First-principles data

* half-Heusler ZrIrSb: r2SCAN shifted to the HSE06 gap refractive index in the long-wavelength limit 3.70, electronic dielectric constant 13.7, index of refraction at 589 nm 4.28, absorption threshold for vertical transitions at α = 1 μm⁻¹ 2.47 eV, computed E_onset − E_g 0.39 eV, absorption threshold for vertical transitions at α = 10 μm⁻¹ 2.91 eV
* MgCu2-type ScFe₂: DFT-r2SCAN Sc magnetic moment -0.75 Bohr magnetons, Fe magnetic moment 2.46 Bohr magnetons
* Sc₂Bi (P4/nmm, No. 129): DFT-r2SCAN unscreened free-carrier plasma energy ħω_p 2.82 eV, lowest of the three principal unscreened plasma energies 1.63 eV, lowest plasmon excitation energy 14.19 eV, solar-weighted absorptance of an optically thick sample 55 %, T_lum (film thickness 10 nm) 39 %, spectral width of the indefinite-permittivity range 0.00 eV
* CaTiO₃ (R3̄, No. 148): DFT-r2SCAN bandgap pressure coefficient α_P 10.8 meV/GPa, computed hydrostatic deformation potential of the gap (dE_g/dlnV) -1.60 eV, computed direct band gap deformation potential ∂E_g,dir/∂ln V -1.63 eV, hydrostatic bulk modulus 148 GPa [experiment: CaTiO3 (Pnma): bulk modulus = 170 GPa (in situ X-ray diffraction equation of state)]
* PbSn₄O₉ (C2, No. 5): HSE12s average electron effective mass 1.38 mₑ
* Rb₄CdNp₃O₁₂ (Im3̄m, No. 229): r2SCAN+U E above hull 0.0 meV/atom, volumetric mass density 7.12 g/cc
* ZrTiAs₂ (P3̄m1, No. 164): DFT-r2SCAN modulus of rigidity (G) 73.6 GPa, Young's modulus E 185 GPa, lateral contraction ratio ν 0.25, volumetric mass density 6.35 g/cc, hydrostatic bulk modulus 125 GPa, elastic anisotropy index Aᵁ 0.73
* Pt₃Te₄(0001) [R3̄m] on a SrAs(101̄0) [P6̄2m] substrate: r2SCAN+rVV10 shortest film–substrate distance 2.78 Å, interface dipole (ID) 2.00 eV
* orthorhombic perovskite SrZrO₃ (Pnma, No. 62): DFT-r2SCAN elastic compliance S11 at 0 K 4.69 1/TPa, elastic compliance S22 at 0 K 4.25 1/TPa, elastic compliance S33 at 0 K 4.87 1/TPa, elastic compliance S12 at 0 K -0.91 1/TPa, elastic compliance S13 at 0 K -1.61 1/TPa, elastic compliance S23 at 0 K -1.19 1/TPa
* BaPt4As6 (C2/c), at 300 K: DFT-r2SCAN 50% quantile of the κ_L-weighted phonon frequency distribution 43 cm-1, 90% quantile of the κ_L-weighted phonon frequency distribution 94 cm-1
* C₄H₁₂N₂NiO₆S₂ (P2₁/c, No. 14): r2SCAN+rVV10 zz component of the N electric-field-gradient tensor in its principal axis system -6.23 ×10²¹ V/m², nitrogen electric field gradient (EFG) asymmetry parameter 0.39, magnitude of e²qQ/h at the N site 3.08 MHz, highest nuclear quadrupole resonance frequency of nitrogen 2.61 MHz, zz component of the Ni electric-field-gradient tensor in its principal axis system -10.5 ×10²¹ V/m², nickel electric field gradient (EFG) asymmetry parameter 0.07
* AgPO3 (P21/c), N on O's site, site 4e at 0.43 0.63 0.29: DFT-HSE06 (remark: further charges may be stable) ε(0/−) − E_v 0.79 eV, E_c − ε(0/−) 3.03 eV